When Ca2PbCl6 (P-6) is calculated with r2SCAN meta-GGA, the atomic volume is 23.4 Å3/atom.

When PaPtP (P-6m2) is calculated with r2SCAN meta-GGA, the atomic volume is 19.0 Å3/atom.

We ran r2SCAN meta-GGA on CaNi5P3 (Cmcm) and found that its atomic volume is 13.0 Å3/atom.

When Mg3Pt (I4/mcm) is calculated with r2SCAN meta-GGA, the atomic volume is 17.9 Å3/atom. As measured, Mg3Pt (P63/mmc) has a volume of 18.87 Å³/atom (diffraction).

We ran DFT (PBEsol) on ThTiGeO6 (Cm) and found that its atomic volume is 12.6 Å3/atom.

When InTe (Pm-3m) is calculated with PET-OMat-S (machine-learned potential), the atomic volume is 28.9 Å3/atom. When InTe (Fm-3m) is measured, the volume is 29.22 Å³/atom (diffraction).

We ran GFN1-xTB (tight binding) on Cu (Fm-3m) (-0.8% equibiaxial strain in (001)) and found that its atomic volume is 13.9 Å3/atom. In the lab, unstrained Cu (Fm-3m) shows a volume of 11.79 Å³/atom (293 K, diffraction).

We ran DFT (PBE) on La2Yb7As6 (R-3) and found that its atomic volume is 26.8 Å3/atom.

We ran SCAN on Pb2Si (Fm-3m) and found that its atomic volume is 28.8 Å3/atom.

We ran HSEsol on RbCu2I3 (Cmcm) and found that its atomic volume is 33.4 Å3/atom.

When GaBrCl (C2/m) is calculated with r2SCAN+D4, the atomic volume is 29.6 Å3/atom.

We ran PET-OMat-S+D3(BJ) (machine-learned potential) on Al2PSb (P-4m2) (-1.2% uniaxial strain along [110]) and found that its atomic volume is 24.3 Å3/atom.

When LiBGeS4 (I-4) is calculated with DFT-LDA, the atomic volume is 18.3 Å3/atom.

We ran WC on diamond cubic Si (Fd-3m) and found that its atomic volume is 20.1 Å3/atom. In experiments on it, the volume is 20.02 Å³/atom (diffraction).

When ZnO (F-43m) (-2% biaxial strain in the (001) plane) is calculated with r2SCAN meta-GGA, the atomic volume is 11.7 Å3/atom. Experiment gives unstrained ZnO (P63mc) a volume of 11.90 Å³/atom (293 K, diffraction).

We ran DFT (PBE) on HfZrSiO6 (C2) and found that its atomic volume is 12.1 Å3/atom.

We ran r2SCAN meta-GGA on Li7Ge2AsO10 (C2/m) and found that its atomic volume is 8.3 Å3/atom.

When rock-salt MgS (Fm-3m) is calculated with DFT-LDA, the atomic volume is 16.8 Å3/atom. Experiment gives it a volume of 17.61 Å³/atom (diffraction).

When rutile HfO2 is calculated with DFT (PBEsol), the atomic volume is 12.3 Å3/atom. Measurements on HfO2 (P21/c) find a volume of 11.53 Å³/atom (diffraction).

When Li4Ca3O5 (R-3m) is calculated with BEEF-vdW, the atomic volume is 11.4 Å3/atom.

When LaAuO2F2 (C2/c) is calculated with r2SCAN meta-GGA, the atomic volume is 15.1 Å3/atom.

We ran r2SCAN+rVV10 on CsBr4Cl (Cmcm) and found that its atomic volume is 36.0 Å3/atom.

When Ru2Ir (P-3m1) is calculated with CHGNet 0.3.0 (machine-learned potential), the atomic volume is 14.2 Å3/atom.

We ran DFT (PBE) on AcN (Fm-3m) and found that its atomic volume is 21.3 Å3/atom.